Calculated properties

r2SCAN-L run on tetragonal Rh5Ni (space group P4/mmm), +2% uniaxial strain along [001] finished: volume = 13.6 Å^3/atom
HSE06 run on Rh2O3(II)-type indium oxide, +3% biaxial strain in the (010) plane finished: volume = 12.7 Å^3/atom [measured: unstrained In2O3 (R-3c): volume 12.61 Å³/atom (diffraction)]
r2SCAN run on Zr3Pt2AuZn3 (space group P-62m) finished: plasma energy ħω_p = 3.47 eV, RMS Fermi velocity = 3.67 ×10⁵ m/s, ρ·λ = 17.6 ×10⁻¹⁶ Ω m², minimum plasma energy ħω_p = 2.20 eV, maximum Drude plasma frequency = 5.15 eV, ρλ product along the best axis = 9.11 ×10⁻¹⁶ Ω m²
r2SCAN run on Sr2Au3ZnSn4 (space group P-4m2) finished: unscreened plasma energy of the conduction electrons = 4.89 eV, lowest principal unscreened plasma frequency = 3.84 eV, lowest plasmon excitation energy = 12.00 eV, absorptance averaged over the solar spectrum in the opaque limit = 41 %, luminous transmittance of a 10 nm thick film = 27 %, width of the photon-energy range with hyperbolic dispersion = 0.00 eV